First-principles data

Calculations on Zn₄Te₃S in Cm, No. 8 (+3% uniaxial strain along [010]) with DFT-PBEsol yield an a of 15.33 angstrom, a lattice constant b of 4.293 angstrom, a unit-cell parameter c of 7.107 angstrom, a volumetric mass density of 5.411 g/cm3, a mean NN distance of 2.486 angstrom and a minimum first-shell coordination distance d_min of S of 2.363 angstrom.
Calculations on HgZnSe₂ in R3m, No. 160 with DFT-PBEsol yield an a of 4.154 angstrom, a unit-cell parameter c of 20.53 angstrom, a volumetric mass density of 6.883 g/cm3 and a mean NN distance of 2.499 angstrom.
With DFT-PBEsol, we obtain for CdGeN₂ in P3m1, No. 156 an a of 3.279 angstrom, a unit-cell parameter c of 5.776 angstrom, a volumetric mass density of 6.577 g/cm3, a mean NN distance of 1.924 angstrom and a minimum interatomic distance of 1.755 angstrom.
Calculations on Li₂BiAsF₁₂ in P1̄, No. 2 (-0.5% uniaxial strain along [001]) with DFT-PBE yield an a of 5.275 angstrom, a lattice constant b of 5.500 angstrom, a unit-cell parameter c of 9.112 angstrom, a volumetric mass density of 3.951 g/cm3, a mean NN distance of 1.915 angstrom and a minimum first-shell coordination distance d_min of Li of 2.010 angstrom.
Calculations on GaBAs₂ in R3m, No. 160 (+3% uniaxial strain along [0001]) with DFT-PBEsol yield an a of 3.669 angstrom, a unit-cell parameter c of 19.03 angstrom, a volumetric mass density of 5.172 g/cm3, a mean NN distance of 2.197 angstrom, a minimum first-shell coordination distance d_min of B of 2.097 angstrom and a maximum distance from B to its first-shell neighbors of 2.222 angstrom.
With PBE+D3(BJ), we obtain for Sn₃S₅Se in P3m1, No. 156 an a of 3.696 angstrom, a unit-cell parameter c of 17.50 angstrom, a volumetric mass density of 4.773 g/cm3, a mean NN distance of 2.602 angstrom, a minimum first-shell coordination distance d_min of Sn of 2.589 angstrom and a maximum distance from Sn to its first-shell neighbors of 2.687 angstrom.
Calculations on anatase (TiO₂) with DFT-r2SCAN yield an a of 3.786 angstrom, a unit-cell parameter c of 9.591 angstrom, a volumetric mass density of 3.858 g/cm3, a mean NN distance of 1.937 angstrom and a shortest Ti–X distance (X any atom) of 1.937 angstrom. In experiments on it, a = 3.784, c = 9.507 Å (anatase) and the density is 3.894 g/cm³ (anatase, 298 K).
With DFT-PBEsol, we obtain for TaRuCo₂ in P4/mmm, No. 123 an a of 3.696 angstrom, a unit-cell parameter c of 3.668 angstrom, a volumetric mass density of 13.25 g/cm3 and a mean NN distance of 2.604 angstrom.
With DFT-PBEsol, we obtain for tetragonal PbTiO₃ an a of 3.861 angstrom, a volumetric mass density of 7.919 g/cm3, a mean NN distance of 1.991 angstrom, a minimum first-shell coordination distance d_min of Ti of 1.763 angstrom and a maximum distance from Ti to its first-shell neighbors of 1.967 angstrom. As measured, PbTiO3 (P4mm) has a = 3.896, c = 4.136 Å (tetragonal perovskite type) and a density of 7.94 g/cm³.
With DFT-PBE, we obtain for CeNi₂SiGe in I4mm, No. 107 an a of 4.088 angstrom, a unit-cell parameter c of 9.656 angstrom, a volumetric mass density of 7.372 g/cm3, a mean NN distance of 2.490 angstrom and a minimum interatomic distance of 2.313 angstrom.
With DFT-PBEsol, we obtain for L12 PtCu₃ (at 4.5 GPa) an a of 3.643 angstrom, a volumetric mass density of 13.25 g/cm3, a mean NN distance of 2.576 angstrom, a minimum first-shell coordination distance d_min of Pt of 2.576 angstrom, a maximum distance from Pt to its first-shell neighbors of 2.576 angstrom and a volumetric change of -2.135 %. When PtCu3 (ordered Cu3Au type, Pm-3m) at ambient pressure is measured, a = 3.682 Å.
With DFT-PBEsol, we obtain for ScGaAl₂N₄ in P4mm, No. 99 (+1% uniaxial strain along [001]) an a of 2.992 angstrom, a unit-cell parameter c of 8.440 angstrom, a volumetric mass density of 4.938 g/cm3, a mean NN distance of 2.026 angstrom, a minimum first-shell coordination distance d_min of Sc of 2.117 angstrom and a maximum distance from Sc to its first-shell neighbors of 2.253 angstrom.
Calculations on MoSi2-type Ti₂Pd (+0.75% biaxial strain in the (001) plane) with DFT-PBEsol yield an a of 3.111 angstrom, a unit-cell parameter c of 9.696 angstrom, a volumetric mass density of 7.156 g/cm3, a mean NN distance of 2.715 angstrom, a minimum first-shell coordination distance d_min of Pd of 2.715 angstrom and a maximum distance from Pd to its first-shell neighbors of 2.715 angstrom. Experimentally, unstrained Ti2Pd (I4/mmm) has a = 3.09, c = 10.054 Å (X-ray powder diffraction).
Calculations on beta-Sn in I4₁/amd, No. 141 (+1% biaxial strain in the (001) plane) with DFT-PBEsol yield an a of 5.887 angstrom, a unit-cell parameter c of 3.142 angstrom, a volumetric mass density of 7.243 g/cm3, a mean NN distance of 3.046 angstrom, a minimum first-shell coordination distance d_min of Sn of 3.046 angstrom and a maximum distance from Sn to its first-shell neighbors of 3.142 angstrom. Experiment gives unstrained Sn (white tin, I41/amd) a density of 7.3 g/cm³ (293 K). Experiment gives unstrained Sn (βSn, I41/amd) a = 5.831, c = 3.182 Å (in Ni-P-Sn multiphase sample, may dissolve Ni, XRD).
With DFT-PBE, we obtain for MgHgZn₃S₅ in Cm, No. 8 an a of 6.845 angstrom, a lattice constant b of 3.952 angstrom and a unit-cell parameter c of 16.44 angstrom.
Calculations on Al with DFT-PBEsol yield an a of 4.020 angstrom, a volumetric mass density of 2.758 g/cm3, a mean NN distance of 2.843 angstrom and an average distance from Al to its 12 nearest neighbors of 2.843 angstrom. In the lab, Al (Fm-3m) shows a = 4.05 Å (fcc, 298 K, X-ray diffraction) and a density of 2.7 g/cm³ (fcc).